First-principles data

Ni2Al2O5 (Pmma)
functional: r2SCAN+U+rVV10
density: 4.97 g/cm³
energy above competing phases: 23 meV/atom

V6O5F19 (Cm)
functional: r2SCAN+U+rVV10 and HSE06
remark: signs depend on the cell's orientation
piezoelectric strain coefficient (d31): 20.1 pC/N
piezoelectric strain coefficient (d32): -13.4 pC/N
piezoelectric strain coefficient (d33): 10.4 pC/N
piezoelectric strain coefficient (d35): 3.1 pC/N

HfZrTa2Ge2 (I4mm)
functional: PET-MAD-S 1.6 (machine-learned potential)
lowest optical phonon at the zone centre (negative if imaginary): 90.64 cm⁻¹

NaNbO3 (Pna2_1)
functional: r2SCANh
computed least direct gap: 3.76 eV
density: 4.63 g/cm³
energy above competing phases: -48 meV/atom
lab value: NaNbO3 (Pbcm): smallest direct gap 4.45 eV (295 K, spectroscopic ellipsometry); NaNbO3 (orthorhombic, Pbcm): density 4.55 g/cm³

SrInAlF6 (P312)
functional: PBEsol
elastic constant C13: 19.00 GPa
elastic constant C33: 26.10 GPa
elastic constant C44: 7.30 GPa
Poisson's ratio (Hill average): 0.415
longitudinal speed of sound in a polycrystal: 3.331 km/s
transverse speed of sound in a polycrystal: 1.272 km/s

Cr2Ni6Rh (Fmmm)
functional: r2SCAN + spin-orbit coupling
magnetic hardness parameter: 0.83
bound on the energy product: 26 kJ/m³
spin magnetisation: 0.36 T

CsRbSrI4 (I4mm)
functional: r2SCAN+rVV10
field gradient Vzz (Cs): -3.37 ×10²¹ V/m²
field gradient's asymmetry (Cs): 0.00
quadrupole coupling size (Cs): 0.280 MHz
highest NQR line (Cs): 0.060 MHz
field gradient Vzz (Rb): -1.67 ×10²¹ V/m²
field gradient's asymmetry (Rb): 0.00

MnAuTe4 (P2/m)
functional: r2SCAN+rVV10
net magnetic moment: 0.67 μB/atom

K2Pd3SnSe6 (R-3m)
functional: r2SCAN
net magnetic moment: 0.00 μB/atom

Cd5OS4 (I-4m2)
functional: r2SCAN
static dielectric constant: 9.9

EuNi5In (R-3m)
functional: r2SCAN
nearest neighbours (Ni–Ni): 2.41 Å
nearest neighbours (Ni–In): 2.64 Å
nearest neighbours (Eu–Ni): 2.82 Å

Ag2BeSnSe4 (I-4)
functional: HSE06 + spin-orbit coupling
undoped Seebeck coefficient (900 K): -539 μV/K

BaMgAgAs2 (I-4m2)
functional: r2SCAN
plasma frequency: 3.11 eV
rms Fermi velocity: 4.53 ×10⁵ m/s
resistivity times mean free path: 24.6 ×10⁻¹⁶ Ω m²
lowest plasma frequency: 2.79 eV
highest plasma frequency: 3.66 eV
resistivity times mean free path along best axis: 19.9 ×10⁻¹⁶ Ω m²

PtRhB2 (I-4m2), external pressure of 3 GPa
functional: r2SCAN
volume: 13.2 Å³/atom

ScGeTe3 (P2_1/m)
functional: r2SCAN+rVV10
absorption of a small sphere in water (400 to 700 nm): 8.9 μm²/μm³
absorption of a small sphere in water (700 to 1350 nm): 5.7 μm²/μm³

AsSeCl (C2/m), sheet, 3 layers
functional: HSE12
computed smallest direct gap: 2.020 eV
hole mass (harmonic mean over directions): 0.688 m_e

perovskite YGaO3 (Pnma), NM calculation
functional: r2SCAN+U
computed band gap: 4.80 eV

Sr6TiO8 (Fm-3m), interstitial O
functional: r2SCAN with HSE06 band edges
unpaired electrons (charge +1): 1
unpaired electrons (charge 0): 0.00
unpaired electrons (charge -1): 1
unpaired electrons (charge -2): 0.00

NbPS (Immm)
functional: r2SCAN
states at the Fermi level per eV per atom of its element (Nb 4d): 1.00
states at the Fermi level per eV per atom of its element (P 3p): 0.11
states at the Fermi level per eV per atom of its element (S 3p): 0.15

Tl2MgNp3O12 (P-1)
functional: r2SCAN+U
energy above hull: 98 meV/atom
density: 6.96 g/cm³

Ru2SbAs3 (Pm)
functional: HSE06 + spin-orbit coupling
undoped Seebeck coefficient (300 K): 489 μV/K
undoped Seebeck coefficient (600 K): 240 μV/K
undoped Seebeck coefficient (900 K): 143 μV/K

BaIn2Sn3 (P6/mmm)
functional: r2SCAN
plasma frequency: 6.91 eV
rms Fermi velocity: 10.9 ×10⁵ m/s
resistivity times mean free path: 12.0 ×10⁻¹⁶ Ω m²
lowest plasma frequency: 5.77 eV
highest plasma frequency: 8.74 eV
resistivity times mean free path along best axis: 8.14 ×10⁻¹⁶ Ω m²

CsNiH3 (P6_3/mmc)
functional: r2SCAN shifted to the HSE06 gap
refractive index at 589 nm (across c): 1.91
refractive index at 589 nm (along c): 3.01

NiTi0.75Mn0.25O3 (R-3), configurationally random alloy
functional: HSE06
computed band gap: 3.13 eV

C9H14Cl6N2O4 (P2_1)
functional: r2SCAN+rVV10
electron density of states mass: 6.6 m_e
effective density of conduction states at 300 K: 4.3e+20 per cm³
distance to the next conduction band: 0.00 eV
hole mass: 12 m_e
hole density of states mass: 10 m_e
effective density of valence states at 300 K: 8e+20 per cm³

BaFe2IrO6(O2) (C2/m)
functional: r2SCAN+U
sizes of spin moments (with spin-orbit coupling, Fe): 3.73 μB
sizes of spin moments (with spin-orbit coupling, Ir): 0.86 μB

W0.119Mo0.881S2 (P6_3/mmc), configurationally random alloy
functional: HSE06
computed band gap with spin-orbit coupling: 1.45 eV
least direct gap at the points calculated: 2.15 eV
computed gap bowing: 0.25 eV
bowing with spin-orbit coupling: 0.33 eV

double perovskite LiLa2SbO6, n-type carriers
functional: HSE06 + spin-orbit coupling
highest power factor over relaxation time (300 K): 3.6 ×10¹⁰ W/(m K² s)
highest power factor over relaxation time (600 K): 9.1 ×10¹⁰ W/(m K² s)
highest power factor over relaxation time (900 K): 14 ×10¹⁰ W/(m K² s)

SnPt3S8 (C2/m)
functional: r2SCAN+rVV10
mean electron effective mass: 0.43 m_e

Cu2MnSnTe3S (Cm)
functional: r2SCAN+rVV10
electrons per atom (filled shells, Cu 3d): 9.8
band centre from the valence band top (filled shells, Cu 3d): -2.22 eV
electrons per atom (filled shells, Mn 3d): 5.4
band centre from the valence band top (filled shells, Mn 3d): -3.48 eV
electrons per atom (filled shells, Sn 5s): 1.4
band centre from the valence band top (filled shells, Sn 5s): -8.33 eV

scheelite-structured YLF (101)–nickel monoaluminide (110) interface
functional: r2SCAN+rVV10
remark: this method failed a lab check: a work of adhesion's change between two substrates
work of separation: 0.56 J/m²
work of adhesion (at most twice the metal's surface energy): 0.56 J/m²
contact angle: 136 degrees

Ca2CoTiO6 (P2_1/c)
functional: r2SCAN+U
mean on site force constant (Ca): 121 N/m
mean on site force constant (Co): 474 N/m
mean on site force constant (Ti): 267 N/m
mean on site force constant (O): 187 N/m